Compound & Symmetry & System & Functional & Remark & Result & experimental value \\
\hline
Ga1 Ir1 La2 Rh1 & P4/nmm, no. 129 & - & r2SCAN & - & Fermi-level DOS projected onto La 5d orbitals (per eV per La atom) 0.51; Fermi-level DOS projected onto La 4f orbitals (per eV per La atom) 0.039; Fermi-level DOS projected onto Rh 4d orbitals (per eV per Rh atom) 0.19; Fermi-level DOS projected onto Ir 5d orbitals (per eV per Ir atom) 0.13; Fermi-level DOS projected onto Ga 4s orbitals (per eV per Ga atom) 0.020; Fermi-level DOS projected onto Ga 4p orbitals (per eV per Ga atom) 0.38 & - \\
Al3 V1 Zr2 (100) & Cmcm, no. 63 & - & r2SCAN & - & surface energy σ 1.97 J m-2 & - \\
Zr2TiNi & P4/mmm & - & MS1 & - & N(E) within ~0.4 eV of E_F 1.060 states/eV per atom & - \\
Nd3MnGaS7 & P63 & - & r2SCAN & - & Mn-site V_zz -0.35 ×10²¹ V/m²; electric field gradient asymmetry η at the manganese nucleus 0.00; magnitude of the Mn quadrupole coupling constant 2.80 MHz; max. NQR freq. (Mn) 0.841 MHz; Ga-site V_zz -0.69 ×10²¹ V/m²; electric field gradient asymmetry η at the gallium nucleus 0.00 & - \\
Br6 In1 K2 Mn1 & P-1, no. 2 & - & r2SCAN+U+rVV10 & - & first-neighbor distance r(Mn–Br) 2.54 Å; first-neighbor distance r(In–Br) 2.67 Å; first-neighbor distance r(K–Br) 3.14 Å & - \\
Cd2 K1 Rb1 Sb2 & P-3m1, no. 164 & - & PBEsol & - & lowest optical phonon frequency at Γ (imaginary shown as negative) 33.34 1/cm & - \\
Ir1 Ni8 & I4/mmm, no. 139 & - & LDA & - & N(E) within ~0.2 eV of E_F 1.675 states/eV per atom; spin polarisation of the electronic states near the Fermi level -51.34 %; maximum atom-resolved spin moment 0.635 Bohr magnetons & - \\
Ca1 In7 Pt2 & I4/mmm, no. 139 & neutral vacancy on the In sublattice (VIn) (5-fold site), 30 atoms per supercell, pure elements as reference & SOGGA & doubtful: it includes the strain energy of another functional's geometry & defect formation enthalpy ΔH_f 1.56 eV & - \\
Cd1 F2 I2 Rb2 & I4/mmm, no. 139 & - & r2SCAN & without LO-TO splitting & highest Γ-point phonon frequency 197 1/cm & - \\
As1 P1 Si1 Zn1 & I2_12_12_1, no. 24 & O-for-As substitution (OAs), at the defect's most favorable μ limit & r2SCAN with HSE06 band edges & - & defect formation energy ΔH_D,q (q = +1, E_F = E_V) 1.32 eV; defect formation energy ΔH_D,q (q = 0, E_F = E_V) 2.67 eV; defect formation energy ΔH_D,q (q = -1, E_F = E_V) 3.52 eV & - \\
L10 VRh & - & - & PBEsol & without LO-TO splitting & highest Γ-point phonon frequency 256 1/cm & - \\
La2ZrO5 & Pnma & (101) surface & r2SCAN+rVV10 & - & surface semilocal EA 1.42 eV; surface semilocal IP 5.60 eV & - \\
As4 Be1 Si2 Zn1 & I-4, no. 82 & - & r2SCAN+rVV10 & - & directional harmonic mean hole mass ⟨1/m_h*⟩⁻¹ 0.223 m_0 & - \\
Bi2 La1 O4 Se1 & P4/mmm, no. 123 & - & r2SCAN & - & interband imaginary permittivity ε″ at 0.5 eV 7.7; interband imaginary permittivity ε″ at 0.75 eV 7.4; interband imaginary permittivity ε″ at 1 eV 1.4; interband imaginary permittivity ε″ at 1.25 eV 2.9; interband imaginary permittivity ε″ at 1.5 eV 2.4; interband imaginary permittivity ε″ at 2 eV 1.2 & - \\
TiSi3C4 & P-4m2 & - & GLLB-SC & - & theoretical bandgap energy 2.03 eV & - \\
Eu3 Nb1 O6 & P2_1/c, no. 14 & - & r2SCAN, for its lowest face & - & γ_s 0.96 J m-2; work function 3.16 eV & - \\
Ag1 Cr1 Hf1 S4 & P2/m, no. 10 & - & r2SCAN & - & stiffness coefficient c44 5.4 GPa; stiffness coefficient c55 15.1 GPa; stiffness coefficient c66 45.4 GPa; stiffness coefficient c15 -0.6 GPa; stiffness coefficient c25 3.5 GPa; stiffness coefficient c35 5.9 GPa & - \\
CaUF6 & Fm-3m & - & r2SCAN+U & - & theoretical bandgap energy 2.21 eV & - \\
Fe3TiN4 & R-3m & - & OFR2 & - & volume 8.5 Å³ per atom & - \\
In4 P3 Sb1 & I-42m, no. 121 & - & PBEsol & - & elastic stiffness coefficient c33 83.83 GPa; elastic stiffness coefficient c44 37.69 GPa; polycrystalline Poisson's ratio ν (Hill average) 0.293; empirically predicted hardness H_V 4.308 GPa; polycrystalline P-wave velocity 4.371 km s⁻¹; isotropic aggregate V_S 2.366 km s⁻¹ & - \\
Ge1 S4 Tl2 Zn1 & I-42m, no. 121 & - & r2SCAN+rVV10 & - & m_e* 0.35 m_0 & - \\
N2 Sn3 Sr7 & Cmmm, no. 65 & - & r2SCAN & - & mean Sr Bader volume 21.2 Å^3; mean Sn Bader volume 52.9 Å^3; mean N Bader volume 21.3 Å^3 & - \\
Cs1 H3 O6 Se2 & P1, no. 1 & - & r2SCAN & - & first-neighbor distance r(H–O) 1.01 Å; first-neighbor distance r(Se–O) 1.65 Å; first-neighbor distance r(Cs–O) 3.07 Å & - \\
Fr2NaTlF6 & Fm-3m & - & r2SCAN shifted to the HSE06 gap & - & energy at which direct absorption first reaches 10 per micrometre 6.10 eV; coefficient of direct absorption for 589 nm light 0.00 per μm; ideal solar cell efficiency for a 0.5 μm thick absorber with direct absorption only 0.0 % & - \\
As3 Si1 Zr2 (011) & Pmn2_1, no. 31 & - & the study of adsorption in HSE06+D4 (starting from r2SCAN's structures) & on one of two sides that nearly tie & adsorption energy of hydrogen from HSE06 with the D4 dispersion correction -0.74 eV & - \\
Cl3 Cu3 P8 S6 & Pnma, no. 62 & - & r2SCAN with spin–orbit coupling & - & SOC-induced valence-band spin splitting 0.00 meV; valence-band spin-splitting coefficient α 0.00 eV Å; magnitude of the conduction-band spin splitting 0.00 meV; k-linear conduction-band spin-splitting coefficient 0.00 eV Å & - \\
Cr1 Fe1 Pd14 & P4/mmm, no. 123 & - & r2SCAN & - & Cr 3d orbital occupancy per atom 4.8; centroid of the occupied Cr 3d PDOS (E_F = 0) -2.02 eV; Fe 3d orbital occupancy per atom 6.3; centroid of the occupied Fe 3d PDOS (E_F = 0) -4.15 eV; Pd 4d orbital occupancy per atom 9.3; centroid of the occupied Pd 4d PDOS (E_F = 0) -2.68 eV & - \\
As2 Mn1 Rh1 & P-3m1, no. 164 & - & r2SCAN & - & average interband contribution to Im(ε) in the 800–2500 nm range 30 & - \\
CrPt2Cd & P4/mmm & +2.4% uniaxial strain along [110] & r2SCAN & - & average transverse strain -0.777 % & - \\
lanthanum zirconate & C2/m, no. 12 & - & r2SCAN & - & ΔE_f -3.65 eV/atom & La2Zr2O7 (Fd-3m): formation enthalpy = -4102 kJ/mol (powder, 298 K, high-temperature oxide melt drop solution calorimetry) \\
Se4 Ta1 Te2 Zr2 & P3m1, no. 156 & - & rVV10 & - & elastic stiffness coefficient c33 47.03 GPa; elastic stiffness coefficient c44 13.11 GPa; polycrystalline Poisson's ratio ν (Hill average) 0.245 & - \\
R3m GeTe(11-20) on Ia-3 Gd2O3(110) & - & - & r2SCAN+rVV10 with HSE06 band edges & 4f levels left out & valence band lineup (GeTe measured from Gd2O3) 3.22 eV; conduction band lineup (GeTe measured from Gd2O3) -1.47 eV & - \\